Computed values

Crystal, Space group, System, measured, Method, Remark, Result
As1 K1 Zn1, P63/mmc, -, -, HSE06 + spin-orbit coupling, -, undoped Seebeck coefficient with scattering by density of states (600 K) -921 μV/K; undoped Seebeck coefficient with scattering by density of states (900 K) -635 μV/K
Pt2 Rb1 Se3, R-3m, -, -, r²SCAN+rVV10, -, mean Bader basin volume (Rb) 28.2 Å³; mean Bader basin volume (Pt) 21.3 Å³; mean Bader basin volume (Se) 28.8 Å³
Ir1 O4 Pt1, P2/m, -, -, DFT (r2SCAN), -, bulk modulus 244 GPa
Ag1 La1, Cmcm, -, -, DFT (r2SCAN), -, formation energy -0.26 eV per atom
Cs4BaP6O18, P31c, -, -, DFT (r2SCAN), -, hole mass (in the ab plane) 33 m_e; hole mass (along c) 26 m_e
Nb2 S9, P-1, "substitutional F impurity at the S site (F(S)), most favourable growth environment for this defect, position 2i, (x, y, z) = (0.4, 0.09, 0.21)", -, r²SCAN+rVV10 with HSE06 band edges, -, formation energy with Fermi level in mid gap 0.43 eV
silver niobate (AgNbO3), I41, -, -, DFT (r2SCAN), -, magnetic moment 0.00 μB per atom
Co1 Ni1 P2 Sr1, F222, F222 site ordering, -, DFT (r2SCAN), -, volume 16.7 Å³ per atom
Al2 Pd1 Sc4 Zn1, R-3m, "neutral vacancy on the Al sublattice (V(Al)), 32 atoms/cell", -, DFT (r2SCAN), -, density of states within about 0.4 eV of the Fermi level 0.644 states/eV per atom
barium hexathiohypodiphosphate (Ba2P2S6), P21/c, calculated at 600 K, -, r²SCAN+rVV10, -, lattice thermal conductivity (a) 0.75 W/(m K); lattice thermal conductivity (b) 0.61 W/(m K); lattice thermal conductivity (c) 0.97 W/(m K)
Zr3AlN (010) (Cmcm)/GaGeTe (0001) (R-3m) interface, -, -, -, r²SCAN+rVV10, -, shortest distance across 2.87 Å; interface dipole -0.73 eV
As2 Ce1 Cs2 O6, C2/m, -, -, r²SCAN+rVV10, -, mean Bader charge (Cs) 0.85 e; mean Bader charge (Ce) 2.43 e; mean Bader charge (As) 1.71 e; mean Bader charge (O) -1.26 e
B2 La3 N3 Ni2, I4/mmm, -, -, DFT (r2SCAN), -, resistivity at 300 K (a) 22 μΩ cm; resistivity at 300 K (c) 72 μΩ cm
Am1 Au1 Br6, C2/m, -, -, r²SCAN+rVV10, -, volume 32.0 Å³ per atom
Al1 Sb4 Sr4, P42/nmc, -, -, r²SCAN+rVV10, -, reflectance (450 nm) 33 %; reflectance (550 nm) 29 %; reflectance (633 nm) 28 %; reflectance (650 nm) 27 %
Ga9 La3 Zn2, Immm, -, -, DFT (r2SCAN), -, elastic constant (C11) 140 GPa; elastic constant (C12) 53.9 GPa; elastic constant (C13) 40.1 GPa; elastic constant (C22) 108 GPa; elastic constant (C23) 50.8 GPa; elastic constant (C33) 119 GPa
NaCHN4·H2O, Pmma, -, -, r²SCAN and r²SCAN+rVV10, -, electronic permittivity 2.37; ionic permittivity 1.48; refractive index 1.54; birefringence 0.212; reflectance below the gap 0.045; electronic polarisability 7.51 Å³ per formula unit
Cr1 F4 Na2, P21/c, calculated at 300 K, -, r²SCAN+U, -, lattice thermal conductivity (a) 2.1 W/(m K); lattice thermal conductivity (b) 1.8 W/(m K); lattice thermal conductivity (c) 1.8 W/(m K)
Cu1 Li1 Pa1 S3, P21/m, -, -, r²SCAN shifted to the HSE06 gap, -, calculated onset above band gap 0.02 eV; onset of direct absorption at 10 per μm 0.85 eV; direct absorption at 589 nm 4.4 per μm; efficiency of an ideal solar cell 0.5 μm thick by direct absorption 25.3 %
Bi1 Cr2 O6 Y1, R3, -, -, hybrid DFT (HSE06), -, calculated band gap 3.49 eV
Ba1 Ca2 Cu1, Cmcm, -, -, DFT (r2SCAN), -, unscreened plasma energy of free electrons 2.49 eV; least unscreened plasma energy over polarisations 2.06 eV; lowest plasmon 8.40 eV; plasmonic quality −ε1/ε2 at 633 nm 1.0; sunlight absorbed by an opaque piece 35 %; daylight through a 10 nm film 51 %
Mo2 Ni1 Ru1 Si2, P-4m2, -, -, DFT (PBEsol), -, density of states within about 0.4 eV of the Fermi level 0.881 states/eV per atom; energy relative to the R3m order -15.83 meV/atom
cadmium bromide (CdBr2), I-42d, -, CdBr2 (R-3m): band gap = 4.5 eV, DD-r²SCANH, -, calculated band gap 5.04 eV
Cs1 I6 Pb1 Pu1, P312, -, -, hybrid DFT (HSE06), -, calculated least direct gap 2.85 eV
magnesium peroxide (MgO2), Pa-3, "substitutional B impurity at the O site (B(O)), substituted fraction x = 1/32", -, DSH, -, net spin moment of the cell 1 μB
YTaO4, Cmc21, -, "YTaO4 (M' monoclinic, P2/c): formation enthalpy = -2067 kJ/mol, or -3.571 eV/atom (powder, 298 K, oxide melt solution calorimetry with literature oxide enthalpies)", SCAN+rVV10, doubtful: it includes the strain energy of another functional's geometry, formation energy -3.55 eV per atom
silver bromide (AgBr), P42/mnm, -, AgBr (Fm-3m): volume = 24.04 Å³/atom (diffraction), DFT (r2SCAN), -, volume 31.6 Å³ per atom
Br4 Mg1 Zn1, C2/m, -, -, r²SCAN+rVV10, -, electron mass within layers 0.33 m_e; electron density of states mass 0.39 m_e; effective density of conduction states at 300 K 6.2e+18 per cm³; distance to the next conduction band 1.67 eV; hole mass 1.7 m_e; hole mass within layers 1.3 m_e
Hf1 S4 W1, P21, "(100)-oriented surface, film thickness 11.3 Å", -, DFT (PBEsol), -, mean distance to the nearest neighbour 2.413 Å; distance between the film's outermost nuclei 10.97 Å; shortest distance between two atoms 2.278 Å
In1 La1 O4 Sr1, Pca21, substitutional Mg impurity at the In site (Mg(In)), -, r²SCAN with HSE06 band edges, further charges may be stable, unpaired electrons (charge 0) 1; unpaired electrons (charge -1) 0.00
Br4 Co1 K1 Rb1, P21/m, -, -, hybrid DFT (HSE06), -, sizes of the largest moments within atomic spheres (Co) 2.60 μB
Ba2 O6 Pt1 Zr1, Fm-3m, antisite Ba on the Pt sublattice (Ba(Pt)), -, r²SCAN with HSE06 band edges, further charges may be stable, unpaired electrons (charge -1) 1; unpaired electrons (charge -2) 0.00